First-principles data

crystal, symmetry, case, functional, theoretical band gap E_g [eV], observed
Nb-W-Al compound NbW₂Al, P4₂/mmc, -, PBEsol, 0.00, -
cadmium zinc telluride Cd₂ZnTe₃, I4̄m2, -, PBE0@PBE, 2.32, -
sylvite (muriate of potash), -, -, PBE0, 7.35, band gap = 8.5 eV
copper titanium oxide Cu₂Ti₂O₅, C2/m, -, HSE06, 2.46, -
BaCuBr3, Cc, -, DD-r2SCANH with spin-orbit coupling, 5.27, -
wurtzite LiF, P63mc, +2% biaxial strain in the (0001) plane, GW (G0W0 from PBE), 11.81, unstrained LiF (Fm-3m): band gap = 14.2 eV
HfNb4MoSn2, P-4m2, -, r²SCAN, 0.00, -
silver gold gallium oxide AgAuGa₂O₄, R3̄m, -, HSE06, 0.81, -
TlLuOS, P3̄m1, -, r2SCAN+rVV10, 1.78, -
K₄Ag₂AsP, Amm2, (1+1) SL, optB88-vdW, 1.23, -
AgInSe₂ (silver indium diselenide), R3̄m, -, HSE06, 0.14, AgInSe2 (I-42d): band gap = 1.23 eV (approximate)
cubic mercury(II) fluoride, -, -, HSE06@PBE, 2.97, -
CuMnO(SO₄), C2/m, -, r²SCAN, 0.29, -
Sr₂MnIF₅, Immm, -, HSE06, 5.42, -
lithium gold phosphide Li₂AuP, Cmcm, -, HSE06, 0.00, -
w-boron nitride, P6₃mc, -, r²SCAN, 5.75, "BN (hexagonal, P63/mmc): band gap = 5.95 eV"